## Ga7 P1 Sb6 (I-4m2), on the lattice of Al7PSb6
HSEsol results
computed smallest direct gap: 0.592 eV

## rubidium potassium cadmium phosphide RbKCd2P2 (P-3m1)
r²SCAN+rVV10 results
mean phonon frequency (Rb): 75 cm-1
mean phonon frequency (K): 114 cm-1
mean phonon frequency (Cd): 103 cm-1
mean phonon frequency (P): 218 cm-1

## intermetallic CoNi7Pt4 (P-1)
r²SCAN results
field gradient Vzz (Co): -3.27 ×10²¹ V/m²
field gradient's asymmetry (Co): 0.50
quadrupole coupling size (Co): 33.2 MHz
highest NQR line (Co): 6.93 MHz

## potassium lanthanum plutonium oxide K2LaPuO4 (P2/m)
r²SCAN+U results
nearest neighbours (Pu–O): 2.40 Å
nearest neighbours (La–O): 2.44 Å
nearest neighbours (K–O): 2.83 Å

## K1 P2 S6 Sm1 (P21)
r²SCAN results
bulk modulus: 22 GPa

## AlGaN (Al content 37.5%)/In0.0625Al0.0625Ga0.875N heterojunction (substrate: GaN(0001))
HSE06 with spin–orbit coupling results
electron barrier from the first layer into the second: -0.530 eV
computed first layer's gap: 3.88 eV
computed second layer's gap: 3.07 eV

## intermetallic Fe5Al (Cmmm)
r²SCAN results
states at the Fermi level per eV per atom of its element (Fe 3d): 0.65
states at the Fermi level per eV per atom of its element (Al 3p): 0.20

## intermetallic ScRh (P4/mmm)
vdW-DF3-opt2 results
volume: 16.4 Å³/atom
observed: ScRh (Pm-3m): volume = 16.45 Å³/atom (diffraction)

## ThRu2Si2 (I4/mmm)
r²SCAN results
bulk modulus: 175 GPa

## lanthanum manganese platinum germanide LaMnPtGe2 (I-4m2), -1% biaxial strain in the (001) plane
PET-OMat-S (machine-learned potential) results
energy relative to the unstrained cell: 1.539 meV/atom
mean in-plane stress, positive in tension: -1.276 GPa

## KInS (P21/m), +3% biaxial strain in the (001) plane, other dimensions held
r²SCAN results
lowest optical phonon at the zone centre (negative if imaginary): 47.10 cm⁻¹
mean electronic relative permittivity: 5.484
long-wavelength refractive index (mean over directions): 2.342

## zinc blende AlP (F-43m), +3% biaxial strain in the (111) plane, other dimensions held
HSE06 results
computed smallest direct gap: 3.444 eV
observed: unstrained AlP (F-43m): smallest direct gap = 3.6 eV (298 K)